Computed values

## monoclinic Ga2Ni4Y2La [#12]
r²SCAN results
enthalpy of formation: -0.54 eV atom⁻¹

## Ga2SiSe [I-42d]
MACE-MPA-0+D3(BJ) (machine-learned potential) results
enthalpy of formation: -0.20 eV atom⁻¹

## HgBe5I12 [I222]
r²SCAN results
enthalpy of formation: -0.60 eV atom⁻¹

## tetragonal CuAu6V [#123]
rMS-RPBEl results
remark: doubtful: it includes the strain energy of another functional's geometry
enthalpy of formation: -0.05 eV atom⁻¹

## Hf2CS [R3m]
HSE06 results
remark: doubtful: it includes the strain energy of another functional's geometry
enthalpy of formation: -1.46 eV atom⁻¹

## tetragonal RhTaZr2 [#123]
r²SCAN results
enthalpy of formation: -0.39 eV atom⁻¹

## orthorhombic In32PoSe32S15 [#44]
HSEsol results
enthalpy of formation: -0.60 eV atom⁻¹

## La3Se4 [I-43d]
LAK results
enthalpy of formation: -2.17 eV atom⁻¹
experimental value: formation enthalpy -1340 kJ/mol (298 K)